DFT results

We ran r²SCAN on CaAl2TaS6 (P-1, #2) and found that its formation enthalpy is -1.39 eV atom⁻¹.
When CsRbLi2Cl4 (Amm2) is calculated with WC (remark: doubtful: it includes the strain energy of another functional's geometry), the formation enthalpy is -1.94 eV atom⁻¹.
When spinel HgCr2S4 is calculated with HSE, the formation enthalpy is -0.86 eV atom⁻¹.
We ran r²SCAN on Ca5Pt2Sn (I4/mcm, #140) and found that its formation enthalpy is -0.87 eV atom⁻¹.
We ran r²SCAN on Ti4BBi2 (I4/m) and found that its formation enthalpy is -0.44 eV atom⁻¹.
When Y2Sc2GaN5 (Immm, #71) is calculated with LDA (remark: doubtful: it includes the strain energy of another functional's geometry), the formation enthalpy is -1.76 eV atom⁻¹.
We ran r2SCAN+rVV10 on SiSeS (C2/m, #12) and found that its formation enthalpy is -0.61 eV atom⁻¹.
When InVO4 (I41/a, #88) is calculated with HSE, the formation enthalpy is -2.04 eV atom⁻¹.
We ran r²SCAN on Sr2IrGa7 (P-4m2, #115) and found that its formation enthalpy is -0.47 eV atom⁻¹.
We ran r²SCAN on LiCa7Ge3H3 (Pnma) and found that its formation enthalpy is -0.68 eV atom⁻¹.
When Hg2Zn2S3Te (Cm) is calculated with GGA-PBEsol, the formation enthalpy is -0.39 eV atom⁻¹.
When TlHgCl3 (Pnma, #62) is calculated with r²SCAN (remark: doubtful: it includes the strain energy of another functional's geometry), the formation enthalpy is -0.95 eV atom⁻¹.
We ran r2SCAN-L on BaSrCu3O5 (C2/m, #12) (C2/m order with 100% unlike pairs) (remark: doubtful: it includes the strain energy of another functional's geometry) and found that its formation enthalpy is -1.61 eV atom⁻¹.
When Ba2CaAg3Sn4 (P-4m2, #115) is calculated with r²SCAN, the formation enthalpy is -0.46 eV atom⁻¹.
We ran r²SCAN on La2Co2Cl (P-6m2, #187) and found that its formation enthalpy is -0.83 eV atom⁻¹.
When Zr2CuAl3 (P63/mmc, #194) is calculated with r²SCAN, the formation enthalpy is -0.56 eV atom⁻¹.
When In3Ga3P4Sb2 (Cm, #8) is calculated with MS-PBEl (remark: doubtful: it includes the strain energy of another functional's geometry), the formation enthalpy is -0.18 eV atom⁻¹.
When CdGa4As4S (R3m, #160) is calculated with HSE, the formation enthalpy is -0.51 eV atom⁻¹.
We ran r²SCAN on MgPd3Sn (C2/c, #15) and found that its formation enthalpy is -0.61 eV atom⁻¹.
When Y2Ge3N4 (Pma2, #28) is calculated with r²SCAN, the formation enthalpy is -0.77 eV atom⁻¹.
When La2NiRh3Sb4 (P-4m2, #115) is calculated with r²SCAN, the formation enthalpy is -0.88 eV atom⁻¹.
We ran r²SCAN on a configurationally random alloy of AgxCu1−xAlO2 (x = 0.633) (R-3m, #166) and found that its formation enthalpy is -2.21 eV atom⁻¹.
We ran GGA-PBEsol on MgCoB (P4/nmm, #129) and found that its formation enthalpy is -0.25 eV atom⁻¹.
We ran r²SCAN on TiCu2Al (P4/mmm, #123) and found that its formation enthalpy is -0.24 eV atom⁻¹.
We ran r²SCAN on LiPbPO4 (Pna21, #33) and found that its formation enthalpy is -2.27 eV atom⁻¹.
When In2Al3As4P (R3m, #160) is calculated with r²SCAN, the formation enthalpy is -0.51 eV atom⁻¹.
When RbBa(CO3)2 (C2/c) is calculated with r²SCAN, the formation enthalpy is -1.94 eV atom⁻¹.
When Ca2UO5 (P21/c, #14) is calculated with r²SCAN, the formation enthalpy is -3.42 eV atom⁻¹.
We ran r2SCAN+rVV10 on RbKNaCl3 (P21/m, #11) and found that its formation enthalpy is -2.21 eV atom⁻¹.
When Cu2SnS3 (Cc, #9) is calculated with optB88-vdW, the formation enthalpy is -0.39 eV atom⁻¹. Measurements on it find a formation enthalpy of -263.8 kJ/mol, or -0.4557 eV/atom (powder, measured enthalpy of 2CuS + SnS reaction).
When MoCrRh4 (Amm2, #38) is calculated with r²SCAN, the formation enthalpy is -0.17 eV atom⁻¹.
When NaCl-type ScSe (no spin) is calculated with r²SCAN, the formation enthalpy is -1.80 eV atom⁻¹.